formula & space group & lab value & method & average volume per atom [Å^3/atom] \\
\hline
Ba2Ga3Al5 & P-4m2 & - & DFT-r2SCAN & 23.0 \\
triclinic BeZn₁₁Cd₁₁MgO₂₄ & P1 & - & B3LYP & 14.1 \\
monoclinic Ga₂Li₂Te₃Se & C2 & - & r²SCAN+rVV10 & 27.7 \\
rhombohedral CB₄Cl₆O & R3m & volume = 22.69 Å³/atom (292 K, diffraction) & rev-vdW-DF2 & 21.0 \\